DFT results

HSE06 + SOC run on interface of ZnxCd1−xSe (x = 0.5625) with Hg0.0625Zn0.8125Cd0.125Se grown on Zn0.75Cd0.25Se(001) finished: electron barrier from the first layer into the second = 0.115 eV, hole barrier from the first layer into the second = -0.0102 eV, calculated first layer's gap = 1.79 eV, calculated second layer's gap = 1.89 eV
PBEsol+DMFT run on MnNiP in P4/nmm finished: largest lasting moment of a d shell in the paramagnet = 2.191 μB, largest instantaneous moment of a d shell = 2.721 μB
r2SCAN run on Y2PdPtGa4 in Amm2 finished: mean Bader charge (Y) = 1.70 e, mean Bader charge (Pd) = -1.20 e, mean Bader charge (Pt) = -1.65 e, mean Bader charge (Ga) = -0.14 e
r²SCAN+rVV10 run on Rb2ReBr5F in I4mm finished: mean spins with what they induce (Re) = 3 μB
r²SCAN+U run on ZnV3O8 in Cm (remark: has imaginary modes) finished: most imaginary phonon frequency = -310 cm-1, highest phonon frequency = 1038 cm-1, highest longitudinal phonon frequency at gamma = 1032 cm-1
PBEsol run on MgRh2Si in Cmcm finished: calculated band gap = 0.00 eV
r2SCAN run on ScGaS3 in Pnma, at 600 K finished: cubic forces at classical thermal displacements percent of harmonic = 26, four phonon percent of heat carrying phonons scattering = 12, tunnelling percent of conductivity = 5
r²SCAN+rVV10 run on Zr5Te4 in I4/m finished: bulk modulus = 76 GPa
Boltzmann equation in the hybrid HSE06 run on kyanite (Al2SiO5) in P-1, temperature: 300 finished: mean lattice thermal conductivity at 300 K by the Boltzmann equation in HSE06 = 22.06 W/(m K), lattice thermal conductivity in its worst direction at 300 K by the Boltzmann equation in HSE06 = 20.10 W/(m K), ratio of the best direction's lattice thermal conductivity to the worst's at 300 K by the Boltzmann equation in HSE06 = 1.26, mean width of the phonons, as a share of their frequency, at 300 K by the Boltzmann equation in HSE06 = 0.80 %, share of the lattice thermal conductivity that is tunnelling between modes at 300 K by the Boltzmann equation in HSE06 = 3.92 %; vs measured: thermal conductivity 14.2 W/(m K) (kyanite, polycrystal, 298 K)
r2SCAN run on NiIr2Zn3 in Cmmm finished: elastic constant (C44) = 126 GPa, elastic constant (C55) = 133 GPa, elastic constant (C66) = 49.7 GPa
r²SCAN+rVV10 run on C12H2F8N2 in P2_1/c finished: volume = 10.9 Å³ per atom; vs measured: volume 11.49 Å³/atom (103 K, diffraction)
r2SCAN run on Ba4RhO in Cmcm finished: volume = 38.5 Å³ per atom
r²SCAN+U+rVV10 run on Fr2NaMoCl6 in Fm-3m finished: mean field temperature = 3.5 K, Curie Weiss temperature = -11 K, magnon bandwidth = 1.2 meV, fastest magnon speed = 0.97 km/s
r²SCAN+rVV10 run on Nb5Si3 in I4/mcm finished: volume = 16.0 Å³ per atom; vs measured: volume 16.03 Å³/atom (diffraction)
HSE06 + SOC run on AgCd2InS4 in I-42m, mobile electrons finished: Seebeck coefficient at 600 K (doping 1e+18 per cm³) = -359 μV/K, Seebeck coefficient at 600 K (doping 1e+19 per cm³) = -175 μV/K, Seebeck coefficient at 600 K (doping 1e+20 per cm³) = -55 μV/K
r²SCAN+rVV10 run on RbNbSe3 in Cmc21 finished: states at the Fermi level = 0.076 per eV per atom
r2SCAN run on Sr2NiRuIn4 in Amm2 finished: width of hyperbolic range = 0.00 eV, mean interband ε2 from 800 to 2500 nm = 33
r2SCAN run on Mg3ZrRh4 in R-3m finished: states at the Fermi level per eV per atom of its element (Zr 4d) = 0.32, states at the Fermi level per eV per atom of its element (Rh 4d) = 0.45
r²SCAN+rVV10 run on CuInSiTe4 in I-4 finished: isochoric specific heat at 298 K = 0.231 J/(g K)
r²SCAN+D3(BJ) run on CdAl2S4 in R-3m, using the MgAl2S4 cell parameters (remark: without LO-TO splitting) finished: highest zone-center phonon = 606 cm⁻¹; vs measured: CdAl2S4 (I-4): highest zone-centre phonon 447 cm⁻¹ (at room temperature, by Raman scattering, on a single crystal)
r2SCAN run on Ca2Rh2GeSi in P4mm finished: electrons per atom (filled shells, Rh 4d) = 8.5, band centre from the Fermi level (filled shells, Rh 4d) = -3.22 eV, electrons per atom (filled shells, Ge 4s) = 1.5, band centre from the Fermi level (filled shells, Ge 4s) = -9.22 eV, electrons per atom (filled shells, Ge 4p) = 3.4, band centre from the Fermi level (filled shells, Ge 4p) = -3.17 eV
r2SCAN run on CsCuPdF5 in Imma finished: formation energy = -2.01 eV per atom
DD-r²SCANH run on Lu2CN2O2 in P63/mmc finished: calculated band gap = 5.97 eV
r²SCAN+rVV10 run on Tl4As2O7 in C2/c finished: calculated band gap = 2.75 eV